Computed values

Calculations on TiIr2Ga (Fm-3m) (on the lattice of MnIr2Ga) with PET-OMat-S (machine-learned potential) (remark: without LO-TO splitting) yield a maximum zone-center phonon frequency (no LO-TO splitting) of 243 1/cm.
Calculations on conduction-band electrons in La$_{2}$BiInO$_{7}$ (Imma, #74) with HSE06 with spin–orbit coupling yield a thermoelectric power at room temperature and a carrier density of 1e+18 cm⁻³ of -384 μV/K, a thermoelectric power at room temperature and a carrier density of 1e+19 cm⁻³ of -195 μV/K and a thermoelectric power at room temperature and a carrier density of 1e+20 cm⁻³ of -61 μV/K.
With r2SCAN+rVV10 with HSE06 band edges, we obtain for a TmOI(001)/YCuS$_{2}$(101) heterostructure (remark: 4f levels left out) a valence-band edge of TmOI above that of YCuS$_{2}$ of -1.15 eV and a conduction-band edge of TmOI above that of YCuS$_{2}$ of 0.21 eV.
With r2SCAN+rVV10, we obtain for Li$_{3}$PaI$_{2}$Cl$_{6}$ (C2/m, #12) a shortest Pa–Cl bond length of 2.56 Å, a shortest Li–Cl bond length of 2.72 Å and a shortest Li–I bond length of 2.74 Å.
Calculations on holes in Zn$_{3}$Ta$_{2}$O$_{8}$ (C2/c, #15) with HSE06 with spin–orbit coupling yield a thermoelectric power at 600 K and a carrier density of 1e+18 cm⁻³ of 814 μV/K, a thermoelectric power at 600 K and a carrier density of 1e+19 cm⁻³ of 616 μV/K, a thermoelectric power at 600 K and a carrier density of 1e+20 cm⁻³ of 417 μV/K and a thermoelectric power at 600 K and a carrier density of 1e+21 cm⁻³ of 219 μV/K.
Calculations on Li3BaSb2 (C2/m) with r2SCAN+rVV10 yield a hole mass along the b-axis of 0.23 m₀, an effective hole mass along a direction tilted 8° from the normal to the a–b plane of 0.67 m₀ and an effective mass of holes at 8° to the a-axis of 3.6 m₀.
With HSE, we obtain for Cu$_{12}$As$_{4}$S$_{13}$ tennantite a computed energy band gap of 0.00 eV. In experiments on Cu12As4S13 (I-43m), the band gap is 1.75 eV (nanostructure).
Calculations on orthorhombic Pd2ErSi (Pnma) with r²SCAN yield a mean net atomic charge of Er from Bader analysis of 1.69 e, a mean net atomic charge of Pd from Bader analysis of -0.88 e and a mean net atomic charge of Si from Bader analysis of 0.07 e.
With r²SCAN, we obtain for Zr4CuSi4 (C2/m) an elastic shear modulus of 102 GPa, a Young's modulus E of 250 GPa, a Poisson's ratio σ of 0.22, a calculated density of 5.89 g/cc, a bulk modulus of 150 GPa and a universal anisotropy index A^U of 0.20.
Calculations on conduction-band electrons in cubic perovskite potassium calcium chloride with r2SCAN with spin–orbit coupling yield a thermoelectric power at 900 K and a carrier density of 1e+18 cm⁻³ of -540 μV/K, a thermoelectric power at 900 K and a carrier density of 1e+19 cm⁻³ of -343 μV/K and a thermoelectric power at 900 K and a carrier density of 1e+20 cm⁻³ of -161 μV/K.
With r²SCAN, we obtain for AgScGeS3 (Pnma) a germanium electric field gradient (V$_{zz}$) of -9.50 ×10²¹ V/m², an asymmetry parameter η of the Ge EFG tensor of 0.12, a Ge quadrupolar coupling magnitude of 45.0 MHz and a highest nuclear quadrupole resonance frequency of germanium of 7.50 MHz.
With r²SCAN, we obtain for BaCaMg$_{2}$Au$_{4}$ (R-3m, #166) a mean Bader basin volume V$_{Bader}$ of Ba of 28.9 Å3, a mean Bader basin volume V$_{Bader}$ of Ca of 14.3 Å3, a mean Bader basin volume V$_{Bader}$ of Mg of 7.6 Å3 and a mean Bader basin volume V$_{Bader}$ of Au of 34.6 Å3.
Calculations on a cubic GaN(111)A/AlInN$_{2}$(010) [wurtzite (10-10)] junction with r2SCAN+rVV10 yield an ideal work of separation of 2.92 J/m2, a minimum interfacial distance of 1.95 Å and an interfacial dipole shift of -0.676 eV.
With r²SCAN, we obtain for the (001) surface of SrGa2(P2O7)2 (P-1) (ending in half a plane of Ga over O, from the bulk band edges) a surface ionization potential of 8.16 eV.
With r²SCAN, we obtain for Y$_{4}$Rh$_{3}$In (P4/mmm, #123) an Y-4d N(E$_{F}$) per eV per Y atom of 0.42, a Rh-4d N(E$_{F}$) per eV per Rh atom of 0.50, an In-5s N(E$_{F}$) per eV per In atom of 0.038 and an In-5p N(E$_{F}$) per eV per In atom of 0.48.
Calculations on melt-quenched amorphous Sb$_{45}$Ge$_{25}$Te$_{16}$Se$_{14}$ with r2SCAN+rVV10 (remark: a learned potential made the glass) yield a harmonic c$_{V}$ at 100 K of 0.184 kJ/(kg K), a harmonic c$_{V}$ at 150 K of 0.210 kJ/(kg K), a harmonic c$_{V}$ at 200 K of 0.222 kJ/(kg K), a harmonic c$_{V}$ at 250 K of 0.227 kJ/(kg K), a harmonic c$_{V}$ at room temperature of 0.231 kJ/(kg K) and a harmonic c$_{V}$ at 400 K of 0.234 kJ/(kg K).
With r2SCAN+rVV10, we obtain for Cs$_{3}$Sc$_{2}$CrSe$_{6}$ (C2/m, #12) a distance to the convex hull of 24 meV atom⁻¹, an E$_{coh}$ of 4.15 eV/atom and a calculated density of 5.05 g/cc.
Calculations on the (10-12) surface of Ta2Ni3Ga (P63/mmc) with r²SCAN yield a vacuum work function of 4.07 eV.
With DD-RSH-CAM, we obtain for C on N's site in Ba4MgSi2N6 (Fddd) (site 16f at 0.12 0.51 0.12) a (1+/0) donor level above the valence band of 0.49 eV, a (1+/0) donor level below the conduction band of 2.56 eV, a (0/1−) acceptor level above the valence band of 1.50 eV and a (0/1−) acceptor level below the conduction band of 1.55 eV.
With r²SCAN, we obtain for Dy$_{2}$Fe$_{2}$Si$_{2}$C (C2/m, #12) an rms vibrational amplitude of Si in the a direction at 298 K of 0.074 Å, a √⟨u_b²⟩ of Si at 298 K of 0.064 Å, a 298 K rms displacement ⟨u_c²⟩^(1/2) of silicon atoms of 0.070 Å, an rms vibrational amplitude of C in the a direction at 298 K of 0.066 Å, a √⟨u_b²⟩ of C at 298 K of 0.072 Å and a 298 K rms displacement ⟨u_c²⟩^(1/2) of carbon atoms of 0.077 Å.
With r²SCAN, we obtain for BaPtAs$_{2}$ (Cmcm, #63) a volume of 23.5 Å^3/atom.
Calculations on La$_{5}$Pd$_{2}$Ga (I4/mcm, #140) with r²SCAN yield a reflectance (λ = 450 nm) of 52 %, a reflectance (λ = 550 nm) of 62 %, a reflectance (λ = 633 nm) of 63 % and a reflectance (λ = 650 nm) of 63 %.
With r2SCAN+rVV10 with HSE06 band edges, we obtain for a GeS(100)/LiF(100) heterostructure a valence-band edge of GeS above that of LiF of 4.34 eV and a conduction-band edge of GeS above that of LiF of -5.82 eV.
Calculations on thallium tantalum selenide (I-43m, #217) with r2SCAN+rVV10 yield a B/G of 3.36, a v$_{l}$ of 2.19 km s⁻¹, a S-wave velocity V$_{S}$ of 1.01 km s⁻¹, a mean sound speed of 1.14 km s⁻¹, a T$_{D}$ of 108 K and a minimum phonon thermal conductivity of 0.24 W/m-K.
Calculations on In0.3125Ga0.6875As0.25P0.75/In0.3125Ga0.6875P on GaAs0.25P0.75(110) with HSE06 with spin–orbit coupling yield a valence-band edge of In$_{0.3125}$Ga$_{0.6875}$As$_{0.25}$P$_{0.75}$ above that of In$_{0.3125}$Ga$_{0.6875}$P of 0.228 eV, a computed energy gap of In$_{0.3125}$Ga$_{0.6875}$As$_{0.25}$P$_{0.75}$ of 1.612 eV and a computed energy gap of In$_{0.3125}$Ga$_{0.6875}$P of 1.898 eV.
Calculations on Sc$_{5}$Zn$_{2}$Te (I4/mcm, #140) with r²SCAN yield a d ln M/d ln V of 0.43 and a bulk modulus of 71.5 GPa.
Calculations on Sr$_{3}$Au$_{4}$Al$_{7}$ (C2/m, #12) with r²SCAN yield an abs. cross section per particle volume (small sphere in water, 400–700 nm) of 18 μm²/μm³ and an abs. cross section per particle volume (small sphere in water, 700–1350 nm) of 4.1 μm²/μm³.
With r²SCAN, we obtain for Ta$_{3}$PtN (P2$_{1}$/m, #11) a total DOS at the Fermi energy calculated with SOC of 0.53 per eV per atom and a cohesive energy with SOC of 7.30 eV/atom.
With r²SCAN, we obtain for In$_{2}$MoO$_{6}$ (P4$_{2}$/mnm, #136) (absolute temperature 300 K) an a-axis phonon thermal conductivity κ$_{ph}$ of 8.1 W/m-K, a lattice thermal conductivity along the b axis of 8.1 W/m-K and a phonon thermal conductivity parallel to c of 7.6 W/m-K.
Calculations on Co$_{2}$NiPt (Pmma, #51) with r²SCAN yield a local magnetic moment on Ni of 0.81 μB and a local magnetic moment on Pt of 0.37 μB.
With r²SCAN, we obtain for La$_{4}$RuPd$_{3}$ (Pmm2, #25) a lightness in the CIE L*a*b* color space of 77, a CIELAB a* (+ red, − green) of 0.00, a CIELAB b* of 5 and a C*$_{ab}$ of 5.
With r2SCAN with HSE06 band edges, we obtain for a Cl-on-O substitution in calcium pyrotantalate (C2/m, #12) (8j site at (0.23, 0.16, 0.21)) a PL FWHM (300 K, hole capture, initial charge 0) of 0.72 eV.